Calculated properties

Task: estimate the r2SCAN+rVV10 result for La10Bi3Te3 (space group P-62m).
Answer: energy above the convex hull 35 meV per atom, E_coh 4.77 eV/atom, density of states at the Fermi level 0.69 per eV per atom, bare Sommerfeld coefficient 25.9 mJ/(mol K²), density ρ 7.55 g/cm3 and E_form (SOC) -1.168 eV/atom

Q: What does r²SCAN give for W4Mo5Cr (space group P4/mmm)?
A: The energy above the convex hull is 61 meV per atom, the E_coh is 6.30 eV/atom, the density of states at the Fermi level is 0.52 per eV per atom, the bare Sommerfeld coefficient is 12.3 mJ/(mol K²), the density ρ is 13.69 g/cm3 and the E_form (SOC) is 0.061 eV/atom.

Task: estimate the r²SCAN result for hP12-B2W.
Answer: 0 K bulk modulus 326 GPa, 300 K bulk modulus 323 GPa, Cp at room temperature 49.5 J/(mol K), gravimetric heat capacity (T = 300 K) 0.241 kJ/(kg K) and electronic heat capacity 0.6 J/(mol K)
In experiments on it, the bulk modulus is 349 GPa (powder, ultrasonic).

Q: What does r2SCAN+rVV10 give for 1T-S2Ti?
A: The average atomic volume at room temperature is 19.69 Å3/atom, the crystal density (300 K) is 3.15 g/cm3, the static-lattice bulk modulus is 32 GPa, the 0 K bulk modulus is 31 GPa, the 300 K bulk modulus is 27 GPa and the Cp at room temperature is 68.1 J/(mol K).
When it is measured, the volume is 18.96 Å³/atom (diffraction), the density is 3.22 g/cm³ (293 K), the bulk modulus is 45.9 GPa and the heat capacity is 67.91 J/(mol K) (A (low-temperature solid), 298 K).

Q: What does r2SCAN+rVV10 give for the barium silver phosphide Ba6AgP2 (space group #162)?
A: The energy above the convex hull is 64 meV per atom, the E_coh is 3.32 eV/atom, the density of states at the Fermi level is 0.57 per eV per atom, the bare Sommerfeld coefficient is 12.06 mJ/(mol K²) and the density ρ is 3.84 g/cm3.

Task: estimate the r2SCAN+rVV10 result for melt-quenched amorphous Sb3Te2 (remark: a learned potential made the glass).
Answer: vibrational entropy S_vib at room temperature 6.01 k_B per atom and E_ZPE 17.2 meV per atom

Task: estimate the r2SCAN, harmonic result for the titanium gallium carbide Ti4GaC2 (space group #63).
Answer: r2SCAN phonon entropy S_ph(298 K) 133.0 J/(mol K), ω_max(Γ) (r2SCAN, no LO-TO splitting) 631 cm-1, r²SCAN minimum phonon frequency (negative if imaginary, otherwise set to 0) 0 cm-1, frequency of the lowest-lying optic mode at the Brillouin-zone centre (r²SCAN, imaginary taken as negative) 105 cm-1, average phonon frequency ⟨ω⟩ calculated with r2SCAN 336 cm-1 and zero-point energy (r2SCAN) 62.5 meV per atom

Task: estimate the PBEsol+DMFT result for Mo2Ag3Co3 intermetallic (space group #38).
Answer: electronic heat capacity coefficient 26.416 mJ/(mol K²)

Q: What does PBEsol+DMFT give for Co6AlGa intermetallic (space group #129) (m/n superlattice, m = 2, n = 2)?
A: The electronic heat capacity coefficient is 107.20 mJ/(mol K²).

Q: What does r²SCAN give for Ta3Nb6Rh intermetallic (space group #11)?
A: The energy above the convex hull is 37 meV per atom, the E_coh is 6.91 eV/atom, the density of states at the Fermi level is 0.92 per eV per atom, the bare Sommerfeld coefficient is 21.7 mJ/(mol K²), the density ρ is 11.39 g/cm3 and the E_form (SOC) is -0.126 eV/atom.

Q: What does r²SCAN give for the calcium silver tantalum oxide Ca2Ag3TaO6 (space group #12)?
A: The S_vib(50 K) is 44 J/(mol K), the S_vib(100 K) is 109 J/(mol K), the S_vib(200 K) is 222 J/(mol K), the S_vib(298 K) is 312 J/(mol K), the S_vib(600 K) is 498 J/(mol K) and the S_vib(1000 K) is 646 J/(mol K).

Task: estimate the r²SCAN result for RhInGa intermetallic (space group #189).
Answer: energy above the convex hull 96 meV per atom, E_coh 4.00 eV/atom, density of states at the Fermi level 0.29 per eV per atom, bare Sommerfeld coefficient 2.07 mJ/(mol K²) and density ρ 9.40 g/cm3